Computed values

CuCrO2 (space group R-3m)
functional: revPBE+D3
unit-cell edge length a: 2.918 Å
lattice constant c: 17.415 Å
measured: a = 2.967, c = 17.021 Å (mcconnellite, powder, microwave fired, XRD)

antiperovskite tetracobalt nitride, +2.4% equibiaxial strain in (001), other strain components zero
functional: DFT (PBEsol)
remark: without LO-TO splitting
highest-frequency Γ mode without LO–TO splitting: 672 cm^-1

tetragonal disodium oxide (Na₂O) (space group #136)
functional: DFT (r2SCAN)
atomic volume: 16.3 A^3/atom
measured: Na2O (Fm-3m): volume = 14.25 Å³/atom (diffraction)

rhombohedral antimony arsenide (SbAs) (space group #160)
functional: rev-vdW-DF2
mass density: 6.20 g cm⁻³
DOS at the Fermi level: 0.10 per eV per atom
measured: SbAs (hexagonal, R-3m): density = 6 g/cm³ (298 K)

monoclinic As₂AuCuMg₂ (space group #6)
functional: DFT (r2SCAN)
bulk elastic modulus: 86 GPa

tetragonal NiPd₂ (space group #139), [001] axis strained uniaxially by +1%
functional: DFT (PBEsol)
minimum optical phonon frequency ω_min at the Γ point (imaginary modes negative): 129.6 cm^-1

monoclinic La₅Pd₂Pt₅ (space group #12)
functional: DFT (r2SCAN)
E_f: -1.11 eV/atom

BaLi4Se3 (space group Cmcm)
functional: optPBE-vdW
remark: doubtful: it includes the strain energy of another functional's geometry
E_f: -1.52 eV/atom

Mg5In4Bi (space group P4/mmm)
functional: DFT (r2SCAN)
remark: elastically unstable
11 component of the elastic stiffness tensor in Voigt notation: 28.9 GPa
12 component of the elastic stiffness tensor in Voigt notation: 60.3 GPa
13 component of the elastic stiffness tensor in Voigt notation: 42.6 GPa
33 component of the elastic stiffness tensor in Voigt notation: 60.1 GPa
44 component of the elastic stiffness tensor in Voigt notation: 10.1 GPa
66 component of the elastic stiffness tensor in Voigt notation: 16.1 GPa

tetragonal Fe₄Hf₅V (space group #123)
functional: DFT (r2SCAN)
E_f: -0.11 eV/atom

2H-molybdenum diselenide
functional: r2SCAN+SOC
remark: The undoped crystal's own electrons and holes change the coefficient by 10 μV/K or more up to 10¹⁸ per cm³ at 900 K, and the second set's often at heavier doping and lower temperature too. Those values hang on the gap, and on giving electrons and holes the same relaxation time. r2SCAN usually makes a gap too narrow. HSE06 gives these bands a gap of 1.37 eV
S (undoped, τ ∝ 1/DOS, 600 K): 440 μV/K
S (undoped, τ ∝ 1/DOS, 900 K): 342 μV/K

monoclinic F₈Nb₂O (space group #13), V_F, on the 4g position, fractional coordinates 0.46, 0.1, 0.08
functional: DD-RSH-CAM
E(+/0) - E_VBM: 6.48 eV
E_CBM - E(+/0): 2.96 eV

α-AgI₃O₈, Cd_Ag, 2b site (0.5, 0, 0.03), in equilibrium with the compound's decomposition products
functional: r2SCAN with HSE06 band edges
remark: further charges may be stable
defect formation energy E^f for a mid-gap Fermi level: 1.14 eV

rhombohedral Au₄P₁₀Sn (space group #160)
functional: DFT (r2SCAN)
CIELAB lightness L*: 73
a*: -1
yellowness (b*): 0.00
colour coordinate C* (CIELAB): 1

Mo2TeSe3 (space group P-6m2)
functional: r2SCAN+rVV10
E_hull: 23 meV/atom
cohesive energy (E_coh): 4.39 eV/atom
mass density: 7.06 g cm⁻³
spin-orbit-corrected formation energy per atom: -0.615 eV/atom

Sc (space group Fm-3m)
functional: DFT (r2SCAN)
electronic density of states at the Fermi level N(EF): 0.97 per eV per atom